1. HgBa2 [I4/mmm, no. 139]: r²SCAN+rVV10, from the Fermi surface direction-averaged plasma frequency 3.62 eV
2. Ga2Hg3Te5Br2 [C2, no. 5]: r²SCAN+rVV10 ρ 6.32 g cm⁻³, E_hull (compound itself excluded from the hull) 34 meV atom⁻¹, atomisation energy per atom 2.36 eV per atom
3. Tc2CaBaO6 [P-62c, no. 190]: r2SCAN computed lowest direct bandgap 1.72 eV
4. alpha-potassium hydrogen fluoride, P = 4 GPa: PET-OMAD-S (machine-learned potential) atomic volume 12 Å³/atom; vs expt.: KHF2 (I4/mcm) at ambient pressure: volume 13.68 Å³/atom (diffraction)
5. ZnMgSe2 [R3m, no. 160]: PBEsol (remark: without LO-TO splitting) highest optical phonon frequency at Γ 294 cm^-1
6. GaYN2 [P-4m2, no. 115]: PBEsol minimum optical phonon frequency ω_min at the Γ point (imaginary modes negative) 161.8 cm^-1, mean clamped-ion dielectric constant 7.180, n∞ (orientational average) 2.679
7. rock-salt magnesium sulphide, +3% [001] uniaxial strain: PBEsol on HSE06 bands+SOC isotropic average of the electron mobility at T = 300 K 117.4 cm2/V·s, longitudinal electron mobility (parallel to stress, 300 K) 118.8 cm2/V·s, μn (⊥ stress, avg., 300 K) 116.7 cm2/V·s
8. zinc silicon nitride [P3m1, no. 156]: PBEsol+U (remark: doubtful) mean clamped-ion dielectric constant 5.440, n∞ (orientational average) 2.332; vs expt.: ZnSiN2 (Pna21): refractive index 2.18 (film, at 676.4 nm, in the basal plane, TM guided mode, assumed to be n_y)
9. VCr2AlO6 [R3]: PBE (remark: not the ground state) largest local magnetic moment (spin contribution) 2.437 Bohr magnetons
10. SnCo [Pm-3m, no. 221]: PBEsol net spin moment 0.3 Bohr magnetons per atom
11. leiteite zinc metaarsenite: r2SCAN computed lowest direct bandgap 4.22 eV
12. Tl2Pd3S2 [R-3m, no. 166]: r2SCAN ρph(300 K) along the best-conducting direction (r2SCAN) 67.96 μΩ·cm